Calculated properties

r2SCAN+rVV10 run on CuInSnSe4 in I-4 finished: formation energy per atom = -0.48 eV atom⁻¹
r2SCAN run on tetragonal Zr2Ni9Sb in P4/mmm finished: average net Bader charge per Zr atom = 1.58 e, average net Bader charge per Ni atom = -0.38 e, average net Bader charge per Sb atom = 0.25 e
r2SCAN run on Ba4Zn4Al in P42/n finished: worst-axis ρ0λ = 34.4 ×10⁻¹⁶ Ω m²
r2SCAN + SOC run on monoclinic In3SbS6 in P21/m finished: spin splitting of the valence band = 0.00 meV, VB spin-splitting coefficient α = 0.00 eV Å, magnitude of the conduction-band spin splitting = 0.00 meV, spin-splitting strength α in the conduction band = 0.00 eV Å
r2SCAN run on tetragonal TbNb2Al4 in I4/mmm, (101) surface finished: E_surf = 1.84 J m⁻²
r2SCAN run on hexagonal BaIn(BO3)F2 in P63/m finished: conduction-band effective mass parallel to the ab plane = 0.50 m_0, electron effective mass along [001] = 0.59 m_0
r2SCAN run on double perovskite Ba2CoWO6 finished: magnetic moment = 0.30 μB/atom; vs observed: saturation moment per atom 0.21 μB (in a saturating field, 1.6 K, pulsed-field magnetization)
HSE06 run on monoclinic ordered Mg0.25Zn0.75F2 in Cm, (110) surface, outermost layer F, subsurface F and Mg, from the bulk band edges finished: conduction band minimum below the vacuum level = 2.95 eV
r2SCAN+rVV10 run on triclinic ordered GeSe0.875S0.125 in P-1, at 300 K finished: cubic-to-harmonic force ratio in percent at classical thermal displacements = 19, 100 × τ_4ph⁻¹/τ_total⁻¹ for heat-carrying modes = 10
r2SCAN run on tetragonal SrGa4Al3 in P4/mmm finished: reflectivity for light of wavelength 450 nm = 65 %, reflectivity for light of wavelength 550 nm = 67 %, reflectivity for light of wavelength 633 nm = 68 %, reflectivity for light of wavelength 650 nm = 68 %
r2SCAN run on tetragonal BaIn3Ga in I4mm finished: electronic DOS at the Fermi energy = 0.19 per eV per atom
r2SCAN + SOC run on Ag2InGaSe4 in I-4 (remark: The undoped crystal's own electrons and holes change the coefficient by 10 μV/K or more up to 10¹⁸ per cm³ at 600 K and up to 10¹⁹ at 900 K, and the second set's often at heavier doping and lower temperature too. Those values, of which some even have their sign reversed, hang on the gap, and on giving electrons and holes the same relaxation time. r2SCAN usually makes a gap too narrow. HSE06 gives these bands a gap of 1.15 eV) finished: thermopower of the undoped material at 600 K assuming DOS-proportional scattering = -491 μV K⁻¹, thermopower of the undoped material at 900 K assuming DOS-proportional scattering = -311 μV K⁻¹